We ran r2SCAN meta-GGA on HoMn₆Sn₆ (P6/mmm, #191) and found that its bulk modulus is 65 GPa.
We ran r2SCAN meta-GGA on NiGeS (Pca2₁, #29) and found that its bulk modulus is 125 GPa.
We ran r2SCAN meta-GGA on ATO-type aluminium phosphate and found that its bulk modulus is 18 GPa. As measured, AlPO4 (berlinite, P3121) has a bulk modulus of 29.3 GPa (298 K, adiabatic, constant electric field).
When GdPdBi (F4̄3m, #216) is calculated with B3LYP, the bulk modulus is 74 GPa.
We ran r2SCAN meta-GGA on RbCaF3 (Pm-3m) and found that its bulk modulus is 55 GPa. In experiments on RbCaF3 (Pm-3m), the bulk modulus is 50.33 GPa (cubic perovskite, 298 K, adiabatic, from single-crystal elastic constants, ultrasonic pulse).
When C₁₈H₁₂F₄ (P1̄, #2) is calculated with r2SCAN+rVV10, the bulk modulus is 13 GPa.
We ran rVV10 on CaMgRb2I6 (Pm) and found that its bulk modulus is 16 GPa.
When BaBiF₅ (C2/c, #15) is calculated with r2SCAN+rVV10, the bulk modulus is 75 GPa.
When Mg₄Rh₂SnSi (P6̄m2, #187) is calculated with r2SCAN meta-GGA, the bulk modulus is 95 GPa.
We ran r2SCAN+rVV10 on Ba4N2HCl (R-3m) and found that its bulk modulus is 41 GPa.
When CaC6 (P63/mmc) is calculated with r2SCAN meta-GGA, the bulk modulus is 170 GPa. Experimentally, CaC6 (rhombohedral, R-3m) has a bulk modulus of 119 GPa (300 K, synchrotron x-ray diffraction in diamond-anvil cell).
We ran r2SCAN+U on Cu2NiO3 (Pmmn) and found that its bulk modulus is 127 GPa.
We ran r2SCAN+rVV10 on TaNiTe₅ (Cmcm, #63) and found that its bulk modulus is 37 GPa.
When La₆Sb₂AsSe₃ (C2/m, #12) is calculated with r2SCAN+rVV10, the bulk modulus is 67 GPa.
When C26H14Cl2N2O4 (P-1) is calculated with r2SCAN+rVV10, the bulk modulus is 25 GPa.
We ran r2SCAN meta-GGA on Cs2Cu3SnF12 (P21/c) and found that its bulk modulus is 33 GPa.
When CaMgCu₂Ge₂ (P3̄m1, #164) is calculated with r2SCAN meta-GGA, the bulk modulus is 75 GPa.
We ran r2SCAN+U on Ba9Ca3La4Fe8O30 (P1) and found that its bulk modulus is 99 GPa.
When Rh3Ni3Ru2Al8 (P4/mmm) is calculated with PET-OMat-S (machine-learned potential), the bulk modulus is 181 GPa.
When AgAl₇ (Pmmm, #47) is calculated with EAM (force field), the bulk modulus is 86 GPa.
We ran r2SCAN meta-GGA on Ni₆SiB (P4/mmm, #123) and found that its bulk modulus is 248 GPa.
When ReSi₂O₃(PO₄)₃ (P1̄, #2) is calculated with r2SCAN meta-GGA, the bulk modulus is 39 GPa.
When MgHf₂Pt₉ (P4/mmm, #123) is calculated with r2SCAN meta-GGA, the bulk modulus is 233 GPa.
When CsRbK₂Br₄ (P2/m, #10) is calculated with PET-OMat-S+D3(BJ) (machine-learned potential), the bulk modulus is 14 GPa.